Computed values

| compound | symmetry | case | theory | remark | result | experiment |
|---|---|---|---|---|---|---|
| orthorhombic K<sub>2</sub>AuBi | Cmcm | - | DFT (PBE) | doubtful | ε<sub>s</sub> 16.9 | - |
| tetragonal UCuAs<sub>2</sub> | P4/nmm | - | r2SCAN meta-GGA | - | volume 19.0 A^3/atom | - |
| tetragonal ScGaAlN<sub>3</sub> | I4mm | - | SCAN | - | hole conductivity effective mass (directional harmonic mean) 0.357 mₑ | - |
| zinc-blende BeTe | - | at p = 2 GPa | PET-OMAD-S (machine-learned potential) | - | K<sub>0</sub> 66 GPa | BeTe (zinc blende (B3), F-43m) at ambient pressure: bulk modulus 66.8 GPa (powder, 300 K) |